Computed values

[r2SCAN+rVV10] monoclinic Cs2KBiCl6 (P21/c, No. 14): calculated minimum vertical band gap in the presence of SOC = 3.41 eV [measured: Cs2KBiCl6 (Fm-3m): optical gap 3.35 eV (powder, diffuse reflectance)]